Computed values

| compound | symmetry | case | method | result | measured |
|---|---|---|---|---|---|
| β-selenious anhydride | - | under biaxial strain of -1.6% in the (001) plane | optB88-vdW | volume per atom 14.2 Å³ per atom | unstrained SeO2 (P42/mbc): volume 14.65 Å³/atom (173 K, diffraction) |
| Ti3IrCo2 | P4/mmm | - | BLYP | average DOS within approximately ±0.2 eV of the Fermi level 1.166 states/eV per atom; spin polarization P close to the Fermi level 1.49 %; largest on-site spin moment 0.612 μ_B | - |